Task: estimate the DFT (LDA) result for cubic niobium stannide.
Answer: mean atomic volume 18.1 A^3/atom
In the lab, Nb3Sn (Pm-3n) shows a volume of 18.64 Å³/atom (diffraction).

Task: estimate the DFT-PBEsol result for iridium (Ir).
Answer: mean atomic volume 14.1 A^3/atom
Experiment gives it a volume of 14.15 Å³/atom (diffraction).

Task: estimate the DFT-r2SCAN result for VMo2Cr (P4/nmm, no. 129).
Answer: mean atomic volume 14.5 A^3/atom

Task: estimate the DFT-r2SCAN result for Mg2VO3 (Immm, no. 71).
Answer: mean atomic volume 9.5 A^3/atom

Q: What does DFT-r2SCAN give for Ti3CrMn4 (P4/mmm, no. 123)?
A: The mean atomic volume is 13.8 A^3/atom.

Task: estimate the r2SCAN+rVV10 result for Ca12As6N (R-3).
Answer: mean atomic volume 28.2 A^3/atom

Task: estimate the DFT-PBEsol result for Hf5Bi4 (I4/m, no. 87).
Answer: mean atomic volume 25.1 A^3/atom

Task: estimate the DFT-r2SCAN result for NH4Y(SO4)2·H2O (P21/c, no. 14).
Answer: mean atomic volume 10.1 A^3/atom
In the lab, NH4Y(SO4)2·H2O (P21/c) shows a volume of 10.08 Å³/atom (296 K, diffraction).

Q: What does DFT-r2SCAN give for ScCo6Ge4 (P-6m2, no. 187)?
A: The mean atomic volume is 12.9 A^3/atom.

Q: What does DFT-r2SCAN give for Dy5Ga3O12 (Ia-3d)?
A: The mean atomic volume is 12.9 A^3/atom.

Task: estimate the r2SCAN+D3(BJ) result for Bi2S2Te (C2/m, no. 12) (-0.75% uniaxial strain along [100]).
Answer: mean atomic volume 28.8 A^3/atom

Q: What does DFT-r2SCAN give for Ac4RhIr2 (C2/m, no. 12)?
A: The mean atomic volume is 31.7 A^3/atom.

Q: What does DFT-r2SCAN give for Mg2Zr7 (P-31m)?
A: The mean atomic volume is 23.4 A^3/atom.

Q: What does PBE0-1/3 give for Ga2AlAsS3 (Cm, no. 8)?
A: The mean atomic volume is 22.5 A^3/atom.

Q: What does revTPSS give for Sr3ZnAl3Si2 (P-62m, no. 189)?
A: The mean atomic volume is 22.6 A^3/atom.

Task: estimate the rev-vdW-DF2 result for MnS6F2 (C2/m, no. 12) (spins alternating (001) planes).
Answer: mean atomic volume 18.5 A^3/atom

Task: estimate the MS2 result for AgAuTe4 (P2/c, no. 13).
Answer: mean atomic volume 27.2 A^3/atom
When it is measured, the volume is 27.81 Å³/atom (diffraction).

Q: What does EAM (force field) give for FePd2Ni5 (I4/mmm, no. 139)?
A: The mean atomic volume is 12.1 A^3/atom.

Task: estimate the DFT-r2SCAN result for Zr4B2SbS (P-6m2, no. 187).
Answer: mean atomic volume 17.8 A^3/atom

Task: estimate the DFT-r2SCAN result for iron germanide (FeGe) (Cmcm, no. 63).
Answer: mean atomic volume 15.0 A^3/atom
In experiments on FeGe (P213), the volume is 12.89 Å³/atom (diffraction).

Q: What does r2SCAN+U give for TlBe2PuF8 (P-1)?
A: The mean atomic volume is 14.7 A^3/atom.

Q: What does PET-OMat-S (machine-learned potential) give for Mn2Al4GaGe (P-3m1, no. 164) (2 + 2 superlattice)?
A: The mean atomic volume is 14.9 A^3/atom.

Q: What does PET-OMAD-S+D3(BJ) (machine-learned potential) give for C30H20 (P-1) (at 2 GPa)?
A: The mean atomic volume is 8.3 A^3/atom.

Q: What does DFT-HSE06 give for ScZn8In7P8S8 (P1)?
A: The mean atomic volume is 23.1 A^3/atom.

Task: estimate the optPBE-vdW result for Ta5Cr2 (R-3m, no. 166) (+1.5% biaxial strain in the (0001) plane).
Answer: mean atomic volume 16.7 A^3/atom

Task: estimate the DFT-r2SCAN result for Lu2Zn2O5 (P21/c, no. 14).
Answer: mean atomic volume 13.0 A^3/atom

Q: What does r2SCAN+rVV10 give for La3SnC (Pm-3m, no. 221)?
A: The mean atomic volume is 28.1 A^3/atom.

Q: What does r2SCAN+D4 give for Ta6Nb4O22BrF3 (P1, no. 1)?
A: The mean atomic volume is 15.1 A^3/atom.

Task: estimate the MACE-MPA-0 (machine-learned potential) result for Mg2Zn5S7 (R3m, no. 160).
Answer: mean atomic volume 21.1 A^3/atom

Q: What does DFT-r2SCAN give for Ba3PbMgUO9 (P4/nmm, no. 129)?
A: The mean atomic volume is 15.2 A^3/atom.

Q: What does RPBE give for lanthanum hafnium oxide pyrochlore?
A: The mean atomic volume is 14.8 A^3/atom.

Q: What does DFT-r2SCAN give for CaMn6P4 (P-6m2, no. 187)?
A: The mean atomic volume is 14.6 A^3/atom.